Calculated properties

Within DFT (PBEsol), Ag7AsS6 (space group P213) is found to have a length of lattice vector a of 10.343 Å. In experiments on it, a = 10.475 Å (diffraction).

Within DFT (PBEsol), Ti2CrCo (space group Fm-3m) is found to have a length of lattice vector a of 5.905 Å.